First-principles data

monoclinic RuO<sub>4</sub> [#15], at a pressure of 6 GPa by BEEF-vdW (remark: without LO-TO splitting) → highest zone-center phonon frequency 957 cm⁻¹
orthorhombic MgZnTh<sub>2</sub>N<sub>4</sub> [#25] by MACE-MPA-0 (machine-learned potential) (remark: without LO-TO splitting) → highest zone-center phonon frequency 542 cm⁻¹
orthorhombic SiH<sub>3</sub>Cl [#36], at a pressure of 4 GPa by r²SCAN+D3(BJ) (remark: without LO-TO splitting) → highest zone-center phonon frequency 2378 cm⁻¹
monoclinic ordered Ge<sub>0.25</sub>Si<sub>0.75</sub> [#12] by r²SCAN (remark: without LO-TO splitting) → highest zone-center phonon frequency 507 cm⁻¹ [experiment: Ge0.25Si0.75 (diamond-type random alloy, Fd-3m): highest zone-centre phonon = 502 cm⁻¹ (film, 300 K, Raman scattering)]
VCr2 [C2/m] by SevenNet-0 (machine-learned potential) (remark: doubtful: it relaxed to a cell whose proportions differ from the given one's by over 8%; without LO-TO splitting) → highest zone-center phonon frequency 299 cm⁻¹
hexagonal NaBC [#194] by r²SCAN+D3(BJ)-ATM (remark: without LO-TO splitting) → highest zone-center phonon frequency 1081 cm⁻¹
tetragonal EuCuSCl [#129] by SevenNet-l3i5 (machine-learned potential) (remark: without LO-TO splitting) → highest zone-center phonon frequency 270 cm⁻¹
monoclinic POFCl<sub>2</sub> [#14] by MACE-MPA-0+D3(BJ) (machine-learned potential) (remark: without LO-TO splitting) → highest zone-center phonon frequency 1242 cm⁻¹
ZnMg4Se2Te3 [I-4m2] by PBEsol (remark: without LO-TO splitting) → highest zone-center phonon frequency 305 cm⁻¹
orthorhombic CaVO<sub>3</sub> [#62] by r²SCAN+U (remark: without LO-TO splitting) → highest zone-center phonon frequency 904 cm⁻¹
orthorhombic ZnNi<sub>2</sub>In [#25], cell parameters taken from ZnPt<sub>2</sub>In by SevenNet-0 (machine-learned potential) (remark: without LO-TO splitting) → highest zone-center phonon frequency 151 cm⁻¹
trigonal ordered GaTe<sub>0.25</sub>S<sub>0.75</sub> [#156], -2.25% isotropic strain within the (0001) plane by r²SCAN+D3(BJ) (remark: without LO-TO splitting) → highest zone-center phonon frequency 356 cm⁻¹
tetragonal Lu<sub>10</sub>CuAu [#139], ε = +2.4% along [001], all other strain components zero by PBEsol (remark: without LO-TO splitting) → highest zone-center phonon frequency 117 cm⁻¹
Pd2AuIn [P4/mmm] by r²SCAN (remark: without LO-TO splitting) → highest zone-center phonon frequency 178 cm⁻¹
monoclinic ZnTlGaSe<sub>2</sub>Te<sub>2</sub> [#5] by PET-OMat-S (machine-learned potential) (remark: without LO-TO splitting) → highest zone-center phonon frequency 225 cm⁻¹
triclinic Rb<sub>3</sub>ZnF<sub>6</sub> [#2] by PBEsol (remark: without LO-TO splitting) → highest zone-center phonon frequency 432 cm⁻¹
orthorhombic K<sub>2</sub>CuVSe<sub>4</sub> [#70] by r²SCAN+rVV10 (remark: without LO-TO splitting) → highest zone-center phonon frequency 377 cm⁻¹
trigonal CaMnTeO<sub>6</sub> [#163] by r²SCAN+U (remark: without LO-TO splitting) → highest zone-center phonon frequency 721 cm⁻¹
anti-NiAs-type NbN, ε = +1.5% along [1-100], all other strain components zero by HISS (remark: without LO-TO splitting) → highest zone-center phonon frequency 710 cm⁻¹
rhombohedral Li<sub>2</sub>CdSnBr<sub>6</sub> [#146], +0.75% isotropic strain within the (10-10) plane by HSE06 (remark: without LO-TO splitting) → highest zone-center phonon frequency 216 cm⁻¹
tetragonal Ba<sub>3</sub>Fe<sub>2</sub>O<sub>6</sub> [#139] by r²SCAN+U (remark: without LO-TO splitting) → highest zone-center phonon frequency 600 cm⁻¹
rhombohedral Y<sub>2</sub>Pt<sub>3</sub>Zn [#166] by PBEsol (remark: without LO-TO splitting) → highest zone-center phonon frequency 256 cm⁻¹
tetragonal Sr<sub>2</sub>PtN<sub>2</sub> [#139] by r²SCAN (remark: without LO-TO splitting) → highest zone-center phonon frequency 743 cm⁻¹
monoclinic MoTiSiGe<sub>3</sub> [#5] by PET-OMAD-S (machine-learned potential) (remark: without LO-TO splitting) → highest zone-center phonon frequency 340 cm⁻¹